Calculated properties

LuBr3 in P63/m, no. 176 by SevenNet-0+D3(BJ) (machine-learned potential) => cell volume per atom 32 Å³/atom
HgAlBr4 in P-1 by r²SCAN+rVV10 => cell volume per atom 31 Å³/atom
SrCuSn6 in P4/mmm, no. 123 by DFT (r2SCAN) => cell volume per atom 28 Å³/atom
inverse Heusler Fe2NiGa by r²SCAN-L => cell volume per atom 12 Å³/atom; vs measured: Fe2NiGa (Fm-3m): volume = 12.07 Å³/atom (diffraction)
RhAu2Zn6 in C2/m by DFT (r2SCAN) => cell volume per atom 15 Å³/atom
(C10H6)(C8H4N2) in P-1, no. 2 by r²SCAN+rVV10 => cell volume per atom 11 Å³/atom; vs measured: volume = 11.57 Å³/atom (173 K, diffraction)
Hf2AuIn in I4/mmm by SOGGA => cell volume per atom 19 Å³/atom
1T-MnO2 in P-3m1, no. 164 by BEEF-vdW => cell volume per atom 12 Å³/atom; vs measured: MnO2 (P42/mnm): volume = 9.25 Å³/atom (diffraction)